Q: What does HSE12s give for K2PbSnP2 (P3m1)?
A: The calculated lowest direct bandgap is 1.056 eV.

Task: estimate the r2SCAN+rVV10 with HSE06 band edges result for Cu(001) on CeO2(111) (fluorite structure).
Answer: Ec − EF at the interface 0.80 eV

Task: estimate the DFT (PBEsol) result for Ga2RhMg3 (Immm).
Answer: frequency of the lowest Γ-point optical mode (negative values denote imaginary frequencies) 74.77 cm^-1

Q: What does DFT (r2SCAN) give for Mo5Ta3 (Im-3m)?
A: The elastic stiffness C11 is 442 GPa, the elastic stiffness C12 is 158 GPa and the elastic stiffness C44 is 80.4 GPa.

Q: What does DFT (r2SCAN) give for Co3Hf2Si4 (Pbcn)?
A: The resistivity–mean free path product along the worst axis is 31.8 ×10⁻¹⁶ Ω m².

Task: estimate the optB88-vdW result for ZrSnSe2Te2 (C2/m).
Answer: N(E) within ~0.2 eV of EF 0.505 states/eV per atom

Q: What does r2SCAN+rVV10 give for K2CeScSe4 (P2/m)?
A: The magnetic moment at the Ce site is 1.00 Bohr magnetons.

Task: estimate the r2SCAN+rVV10 result for ThLiNaBr6 (P-31c).
Answer: hole effective mass mh* in the (001) plane 11 m₀ and hole effective mass along c 2.4 m₀

Task: estimate the DFT (r2SCAN) result for Sc6AuIn5 (Cmmm).
Answer: elastic stiffness C11 129 GPa, elastic stiffness C12 30.1 GPa, elastic stiffness C13 68.1 GPa, elastic stiffness C22 129 GPa, elastic stiffness C23 66.2 GPa and elastic stiffness C33 109 GPa

Task: estimate the DFT (r2SCAN) result for GaSr2Ba (Cmcm).
Answer: resistivity–mean free path product along the worst axis 172 ×10⁻¹⁶ Ω m² and transport spin polarization -21 %

Q: What does r2SCAN shifted to the HSE06 gap + spin-orbit coupling give for Pa2Ba2O7 (Imma)?
A: The refractive index along the a axis at 589 nm is 1.94, the n (E ∥ b, λ = 589 nm) is 1.95 and the refractive index at 589 nm for light polarized along c is 1.96.

Task: estimate the DFT (r2SCAN) result for BiTeO4 (Cc) (remark: signs depend on the cell's orientation).
Answer: piezoelectric polarisation per unit strain, e31 0.00 C/m2, piezoelectric polarisation per unit strain, e32 -0.22 C/m2, piezoelectric polarisation per unit strain, e33 -2.05 C/m2 and piezoelectric polarisation per unit strain, e35 -0.86 C/m2

Task: estimate the hybrid DFT (HSE06) result for InCu3Ba (I4mm) (fixed BaAg3In cell).
Answer: frequency of the lowest Γ-point optical mode (negative values denote imaginary frequencies) 14.02 cm^-1

Task: estimate the hybrid DFT (HSE06) result for C on Ga's site next to O on N's site in wurtzite GaN (P63mc).
Answer: spin magnetic moment in the +2 charge state 0 Bohr magnetons and spin magnetic moment in the +1 charge state 1 Bohr magnetons

Q: What does r2SCAN+rVV10 give for a tetragonal CoPt (001)/α-Po (100) stack?
A: The ideal work of separation (W_sep) is 2.06 J/m^2, the minimum interfacial distance is 2.59 Å and the work function difference (CoPt minus Po) is 0.0238 eV.

Q: What does BLYP give for BiGa2Sr2 (Cmmm)?
A: The N(E) within ~0.2 eV of EF is 0.605 states/eV per atom.

Task: estimate the HSE06 + spin-orbit coupling result for electron carriers in Ag5LaF8 (I-4m2).
Answer: 900 K Seebeck coefficient when doped to 1e+18 carriers per cubic centimeter -559 μV K⁻¹, 900 K Seebeck coefficient when doped to 1e+19 carriers per cubic centimeter -362 μV K⁻¹ and 900 K Seebeck coefficient when doped to 1e+20 carriers per cubic centimeter -176 μV K⁻¹

Measurements on ZrCuCsS3 (Cmcm) find a band gap of 1.42 eV (diffuse reflectance).
Q: What does HSE06 with spin-orbit coupling give for ZrCuCsS3 (Cmcm) (single point on the r2SCAN geometry)?
A: The calculated direct gap Eg^dir is 1.52 eV.

Q: What does r2SCAN + spin-orbit coupling give for electron carriers in Al3GaN4 (P-43m)?
A: The (S²σ/τ)_max at T = 300 K is 9.6 ×10¹⁰ W/(m K² s), the (S²σ/τ)_max at T = 600 K is 28 ×10¹⁰ W/(m K² s) and the (S²σ/τ)_max at T = 900 K is 51 ×10¹⁰ W/(m K² s).

Task: estimate the hybrid DFT (HSE06) result for Au7Si (Fm-3m).
Answer: N(E) within ~0.2 eV of EF 0.270 states/eV per atom

Task: estimate the DFT (r2SCAN) result for Re3B on SiGe(110).
Answer: energy per unit interface area 1.39 J/m^2

Task: estimate the DFT (r2SCAN) result for Sn2La (Cmmm).
Answer: total DOS at the Fermi energy calculated with SOC 0.45 per eV per atom

Q: What does r2SCAN with HSE06 band edges give for a Cl atom occupying an O lattice site in BeZn3O4 (Pmn2_1) (on the 4b lattice site at 0.22, 0.68, 0.6) (remark: further charges may be stable)?
A: The donor ionization energy (+1/0) is 0.06 eV.

Task: estimate the hybrid DFT (HSE06) result for MnCa3O4 (R-3m).
Answer: calculated direct gap Eg^dir 4.30 eV